First-principles data

We ran r²SCAN+rVV10 with HSE06 band edges on a film of Ga2AsP (100) [zincblende (110)] on ZnSe (110) (remark: not checked against measurements) and found that its band offset VBM(Ga2AsP) − VBM(ZnSe) is 0.78 eV and its band offset CBM(Ga2AsP) − CBM(ZnSe) is 0.20 eV.
We ran DFT-HSE06 on ZnWO4 [C2/c] and found that its theoretical E_g^dir is 4.765 eV.
We ran DFT-r2SCAN on orthorhombic Ga5 Mg7 Sn1 [Imm2] and found that its bare conduction-electron plasma energy E_p is 5.45 eV, its minimum principal-axis bare plasma energy ħω_p,min is 4.24 eV, its ħω of the lowest plasmon is 12.75 eV, its plasmonic figure of merit −ε′/ε″ at 633 nm is 1.6, its solar absorptance α_s (opaque) is 16 % and its luminous transmittance T_lum for a 10 nm thin film is 15 %.
When monoclinic Hg1 K2 S3 Se1 Si1 [Cm] is calculated with DFT-HSE06, the min. optical phonon freq. at Γ (imag. as negative) is 45.91 cm⁻¹.
When orthorhombic B1 Ni1 [Pnma] is calculated with DFT-r2SCAN, the bulk elastic modulus is 275 GPa.
We ran r²SCAN+U on monoclinic F1 Mo1 O4 P1 [C2/m] and found that its electric field gradient V_zz at F is 8.64 ×10²¹ V/m² and its EFG asymmetry parameter η at the F site is 0.79.
We ran DFT-r2SCAN on a V_O^{×} center in orthorhombic In2 Mo3 O12 [Pbcn] (8d site (0.24, 0.33, 0.49), O-rich conditions) and found that its formation energy before relaxation is 5.24 eV and its net moment change is 0.0 Bohr magnetons.
When a-Bi40O60 is calculated with r²SCAN+rVV10 (remark: a learned potential made the glass), the harmonic specific heat at 500 K is 0.251 J g⁻¹ K⁻¹ and the harmonic specific heat at 600 K is 0.255 J g⁻¹ K⁻¹.
When grossite CaAl4O7 is calculated with DFT-r2SCAN, the G is 58.7 GPa, the Young's modulus is 152 GPa, the Poisson's ratio σ is 0.30, the mass density is 2.91 g/cc, the incompressibility K is 124 GPa and the universal anisotropy is 0.76. In the lab, it shows a Poisson's ratio of 0.25 (monoclinic), a density of 2.91 g/cm³ (monoclinic) and a bulk modulus of 123 GPa (single crystal, high-pressure synchrotron single-crystal X-ray diffraction).
We ran r²SCAN+rVV10 with HSE06 band edges on a Re_W center in hexagonal ordered W0.5Mo0.5Se2 [P-6m2] and found that its unpaired-spin count for q = +1 is 0.00 and its unpaired-spin count for q = 0 is 1.
We ran DFT-r2SCAN on Sc4MgNi5 [P4/mmm] and found that its electron occupation of the 3d subshell per scandium atom is 2.0, its occupied Sc 3d band centre relative to E_F is -2.20 eV, its electron occupation of the 3d subshell per nickel atom is 8.9 and its occupied Ni 3d band centre relative to E_F is -2.01 eV.
We ran DFT-r2SCAN on cubic Am1 Ba2 Cd1 O6 [Fm-3m] and found that its magnitude of m_s(Am) with SOC is 2.99 Bohr magnetons.
When tetragonal Nd1 P1 S4 [I4_1/acd] is calculated with DFT-r2SCAN, the G is 21.2 GPa, the Young's modulus is 54.0 GPa, the Poisson's ratio σ is 0.28, the mass density is 3.45 g/cc, the incompressibility K is 39.8 GPa and the universal anisotropy is 0.17.
When hexagonal Mg2 O8 Sn3 [P6_3mc] (300 K) is calculated with DFT-r2SCAN, the wavenumber below which modes carry 50% of the heat in a polycrystal with 100 nm grains is 85 cm⁻¹ and the wavenumber below which modes carry 90% of the heat in a polycrystal with 100 nm grains is 172 cm⁻¹.
We ran r²SCAN + SOC on Ge2Se3S [Cm] and found that its intrinsic thermopower along the most conductive direction at 900 K is -624 uV/K, its intrinsic Seebeck coefficient along the second most conductive axis at 900 K is -432 uV/K and its zero-doping Seebeck coefficient at 900 K in the third most conductive principal direction is -385 uV/K.
We ran DFT-r2SCAN on orthorhombic Cd2 Hg1 O3 (110) [Imm2] (top layer half a layer of Hg, then O) and found that its mean in-plane tensile surface stress is -0.5 N/m.
We ran DFT-r2SCAN on hexagonal C2 Sc1 W1 [P6_3/mmc] and found that its bulk elastic modulus is 269 GPa.
We ran DFT-r2SCAN on Sr2Pd4Sn3As [P-4m2] and found that its Sr 4d partial density of states at the Fermi level per eV per Sr atom is 0.38, its Pd 4d partial density of states at the Fermi level per eV per Pd atom is 0.26, its Sn 5s partial density of states at the Fermi level per eV per Sn atom is 0.060, its Sn 5p partial density of states at the Fermi level per eV per Sn atom is 0.58, its As 4s partial density of states at the Fermi level per eV per As atom is 0.051 and its As 4p partial density of states at the Fermi level per eV per As atom is 0.33.
We ran DFT-HSE06 on half-Heusler ErAuSn [F-43m] and found that its Seebeck coefficient at zero doping and T = 300 K is 10 uV/K, its Seebeck coefficient at zero doping and T = 600 K is 1 uV/K and its Seebeck coefficient at zero doping and T = 900 K is 0 uV/K.
We ran DFT-r2SCAN on tetragonal Co1 Pd2 Ti3 [P4/mmm] and found that its absorption cross section per unit volume of a small sphere in water from 400 to 700 nm is 15 μm²/μm³ and its absorption cross section per unit volume of a small sphere in water from 700 to 1350 nm is 6.0 μm²/μm³.
When tetragonal Ac2 Ba1 Be1 S5 [I4/mcm] is calculated with DFT-HSE06, the theoretical minimum vertical gap between the valence and conduction bands is 3.19 eV, the theoretical band gap with SOC is 3.03 eV and the theoretical SOC-corrected minimum direct gap is 3.12 eV.
When NbW2ReSe8 [Imm2] is calculated with vdW-DF-cx, the theoretical largest spacing between adjacent energy levels near the Fermi level is 0.703 eV and the theoretical HOMO-LUMO energy gap ΔE_HL is 0.703 eV.
We ran DFT-HSE06 on the (100) surface of Ca2Cu2Ga [Immm] (4.2 Å film) (remark: doubtful: it includes the strain energy of another functional's geometry) and found that its γ_surf is 0.84 J m⁻².
We ran HSE06 + SOC on Hg0.3125Cd0.25Mg0.4375S/Hg0.375Mg0.625S0.875Se0.125 on Cd0.4375Mg0.5625S(001) and found that its band offset CBM(Hg0.375Mg0.625S0.875Se0.125) − CBM(Hg0.3125Cd0.25Mg0.4375S) is 0.094 eV, its band offset VBM(Hg0.3125Cd0.25Mg0.4375S) − VBM(Hg0.375Mg0.625S0.875Se0.125) is -0.041 eV, its theoretical energy gap of Hg0.3125Cd0.25Mg0.4375S is 2.209 eV and its theoretical energy gap of Hg0.375Mg0.625S0.875Se0.125 is 2.262 eV.